Computed values

V2MnRu [P4/mmm] was studied in DFT (r2SCAN), where its magnetisation equals 0.051 T and its spin polarisation at Fermi level equals 25 %.
Within r2SCAN+D4, Li6PO5F [F-43m] (remark: doubtful) is found to have a hole mass (harmonic mean over directions) of 4.411 m_e.
Within DFT (r2SCAN), the W 4f core level of monoclinic wolframite-type CuWO4 [P2/c] (reference: tungsten, in space group 229) is found to have a binding energy from the valence band top of 33.41 eV, a binding energy shift of 2.01 eV, an initial state part of the shift of 0.87 eV and a screening part of the shift of 1.14 eV.
C$_{22}$H$_{32}$S$_{4}$ [P$\bar{1}$] was studied in r2SCAN+rVV10, where its elastic constant (C11) equals 18.3 GPa, its elastic constant (C12) equals 4.6 GPa, its elastic constant (C13) equals 18.7 GPa, its elastic constant (C22) equals 21.8 GPa, its elastic constant (C23) equals 4.9 GPa and its elastic constant (C33) equals 28.2 GPa.
Within DFT (r2SCAN), YSc$_{2}$InO [P4/mmm] is found to have a field gradient Vzz (Y) of -2.00 ×10²¹ V/m², a field gradient's asymmetry (Y) of 0.00, a field gradient Vzz (Sc) of -2.47 ×10²¹ V/m², a field gradient's asymmetry (Sc) of 0.12, a quadrupole coupling size (Sc) of 13.1 MHz and a highest NQR line (Sc) of 2.81 MHz.
Within r2SCAN+rVV10, Pm-3m LaMg(100) on P21/c HfO2(111) is found to have a shortest distance across of 2.27 Å and an interface dipole of -0.85 eV.
rhombohedral UCdO$_{4}$ was studied in DFT (r2SCAN), where its volume equals 12.6 Å³ per atom. Experimentally, UCdO4 (Cmmm) has a volume of 14.09 Å³/atom (diffraction).
Ca$_{2}$TiTa$_{2}$N$_{5}$ [R3m] was studied in DFT (r2SCAN), where its volume equals 11.5 Å³ per atom.
CoSF [P2/m] was studied in DFT (r2SCAN), where its electron density of states mass equals 2.0 m_e, its effective density of conduction states at 300 K equals 7.2e+19 per cm³, its distance to the next conduction band of its spin equals 0.14 eV, its hole mass equals 1.9 m_e, its hole density of states mass equals 5.3 m_e and its effective density of valence states at 300 K equals 3e+20 per cm³.
Mobile electrons in CsICl$_{2}$ [R$\bar{3}$m] was studied in HSE06 with spin–orbit coupling, where its Seebeck coefficient at 900 K (doping 1e+18 per cm³) equals -792 μV/K, its Seebeck coefficient at 900 K (doping 1e+19 per cm³) equals -593 μV/K, its Seebeck coefficient at 900 K (doping 1e+20 per cm³) equals -395 μV/K and its Seebeck coefficient at 900 K (doping 1e+21 per cm³) equals -201 μV/K.
Within DFT (r2SCAN), Ca$_{2}$Pt$_{4}$Al$_{3}$Si [P$\bar{4}$m2] is found to have a field gradient Vzz (Ca) of 1.64 ×10²¹ V/m², a field gradient's asymmetry (Ca) of 0.29, a quadrupole coupling size (Ca) of 1.61 MHz, a highest NQR line (Ca) of 0.343 MHz and a field gradient's asymmetry (Si) of 0.00.
Within DFT (r2SCAN), CaAg$_{2}$In$_{5}$ [Immm] is found to have a mean Bader charge (Ca) of 1.44 e, a mean Bader charge (Ag) of -0.70 e and a mean Bader charge (In) of -0.01 e.
The (1 0 0) face of CDyFe2Si [Cmcm, no. 63] (CDyFe2Si termination above CDyFe2Si) was studied in DFT (r2SCAN), where its tensile surface stress averaged over directions equals 0.5 N/m.
Within DFT (r2SCAN), PtAu$_{6}$Zn [I4/mmm] is found to have a permittivity at 633 nm (ε1) of -6.5 and a permittivity at 633 nm (ε2) of 13.
Within r2SCAN with HSE06 band edges, a magnesium-on-terbium substitution in Rb$_{2}$TbYO$_{4}$ [P$\bar{3}$m1] is found to have a zero phonon line (electron capture at charge 0) of 3.99 eV, a relaxation energy (electron capture at charge 0) of 1.22 eV, a mean phonon energy (electron capture at charge 0) of 44 meV, a lower bound on the Huang Rhys factor (electron capture at charge 0) of 27.7, a classical barrier to nonradiative capture (electron capture at charge 0) of 1.56 eV and an emission peak if radiative (electron capture at charge 0) of 2.76 eV.
Within hybrid DFT (HSE06), BaHfBi$_{2}$ [R$\bar{3}$m] (+2% biaxial strain in the (0001) plane) is found to have a volume of 34.8 Å³ per atom.
NaLaOsO$_{6}$ [P312] was studied in DFT (r2SCAN), where its cohesive energy with spin-orbit coupling equals 5.22 eV/atom.
Within DFT (r2SCAN), BaSrMg$_{4}$ [F$\bar{4}$3m] (remark: metallic, and in good metals electrons carry most of the heat) is found to have an electronic thermal conductivity by Wiedemann Franz at 300 K of 19 W/(m K), a bulk over shear modulus of 1.68, a longitudinal sound speed of 4.04 km/s, a transverse sound speed of 2.33 km/s, a mean sound speed of 2.58 km/s, a Debye temperature of 240 K and a minimum lattice thermal conductivity of 0.47 W/(m K).
Within hybrid DFT (HSE06), Sc$_{9}$In$_{3}$N$_{2}$ [P$\bar{3}$m1] is found to have a theoretical band gap of 0.00 eV.
Within hybrid DFT (HSE06), As 3d5/2 core electrons in CaAl2Si2-type BaMg$_{2}$As$_{2}$ is found to have a binding energy from the valence band top of 39.01 eV.
Within DFT (r2SCAN), WNi$_{2}$Ir [Pmmn] is found to have a resistivity times mean free path along worst axis of 19.9 ×10⁻¹⁶ Ω m².
Within DFT (LDA), SrHfFe4Ge4 [C2/m] is found to have a magnetic moment of 0.62 μB per atom.
Within r2SCAN+U, NiFe3V2(PO4)6 [P1] is found to have an elastic constant (C44) of 45.3 GPa, an elastic constant (C55) of 42.9 GPa, an elastic constant (C66) of 52.9 GPa, an elastic constant (C14) of 9.3 GPa, an elastic constant (C15) of 0.9 GPa and an elastic constant (C16) of -1.6 GPa.
Within r2SCAN+U, Rb$_{4}$U$_{3}$Si$_{4}$O$_{17}$ [C2/m] is found to have an energy above hull of 11 meV/atom and a density of 4.92 g/cm³.
Ba$_{3}$LaZn$_{4}$ [P4/mmm] was studied in DFT (r2SCAN), where its reflectance (450 nm) equals 58 %, its reflectance (550 nm) equals 62 %, its reflectance (633 nm) equals 59 % and its reflectance (650 nm) equals 58 %.
Ag2AlTe4Zn [Fmm2, no. 42] was studied in DFT (r2SCAN), where its density of states within about 0.4 eV of the Fermi level equals 0.426 states/eV per atom and its energy relative to the I-4 order equals -2.154 meV/atom.
Within r2SCAN+rVV10, CuPS4 [C2/c] (at 300 K) is found to have a median speed (heat carriers along the worst direction) of 1.2 km/s and a median lifetime (heat carriers along the worst direction) of 3.6 ps.
C$_{23}$H$_{14}$O$_{3}$ [P$\bar{1}$] was studied in r2SCAN with spin–orbit coupling, where its valence spin splitting equals 0.00 meV, its valence spin splitting coefficient α equals 0.00 eV Å, its conduction spin splitting equals 0.00 meV and its conduction spin splitting coefficient α equals 0.00 eV Å.
Within r2SCAN+U+rVV10, Pb$_{2}$NiCl$_{6}$ [P2$_{1}$/c] is found to have a field gradient Vzz (Pb) of -6.79 ×10²¹ V/m², a field gradient's asymmetry (Pb) of 0.73, a field gradient Vzz (Ni) of -1.47 ×10²¹ V/m², a field gradient's asymmetry (Ni) of 0.80, a quadrupole coupling size (Ni) of 5.76 MHz and a highest NQR line (Ni) of 3.17 MHz.
NbPd12Zn3 [P4/mmm] was studied in DFT (r2SCAN), where its states at the Fermi level equals 0.88 per eV per atom.
Within DFT (r2SCAN), Ta$_{2}$MoO$_{6}$ [C2/m] is found to have an energy above hull of 180 meV/atom, a cohesive energy of 6.86 eV/atom, a density of 8.72 g/cm³ and a formation energy with spin-orbit coupling of -2.571 eV/atom.
The (100) surface plane of YCoC$_{2}$ [Amm2] (top layer half a layer of Y, then CoC$_{2}$) was studied in DFT (r2SCAN), where its tensile surface stress averaged over directions equals 0.9 N/m.